Simulation summary

ScMgZr₂ (space group Pmm2) by r2SCAN meta-GGA -> energy above the ground-state hull 78 meV atom⁻¹, atomisation energy per atom 4.24 eV/atom, total DOS at the Fermi energy 0.79 per eV per atom, band-structure Sommerfeld coefficient γ_band 7.44 mJ/(mol K²), density 4.47 g cm⁻³
Heusler ScAu₂Al by r2SCAN meta-GGA -> superconducting gap Δ 0.88 meV, spread in the pairing gap Δ 45 %, London penetration length 48 nm, superconducting coherence length 75 nm, Sommerfeld constant γ including the electron-phonon factor (1 + λ) 10 mJ/(K² mol of formula units), spin-summed Fermi-level DOS 0.47 per eV per atom; vs expt.: Sommerfeld coefficient = 10 mJ/(mol K²) (roughly, below about 0.9 K, from the heat capacity, on a polycrystal)
Fe3Co3Si2 (space group R3m) by r2SCAN meta-GGA -> isobaric heat capacity at 300 K 178.4 J/(mol K), specific heat capacity at 300 K 0.445 kJ/(kg K), molar electronic heat capacity C_e 0.8 J/(mol K)
Sc3Au4Zn2In2 (space group P-3m1) by r2SCAN meta-GGA -> energy above the ground-state hull 52 meV atom⁻¹, atomisation energy per atom 3.65 eV/atom, total DOS at the Fermi energy 0.52 per eV per atom, band-structure Sommerfeld coefficient γ_band 13.4 mJ/(mol K²), density 9.74 g cm⁻³, formation energy per atom including spin-orbit coupling -0.634 eV/atom